First-principles data

In the lab, VTc (Pm-3m) shows a volume of 13.84 Å³/atom (diffraction).
Q: What does r²SCAN give for cubic VTc (Fd-3m)?
A: The volume is 13.8 Å³ per atom.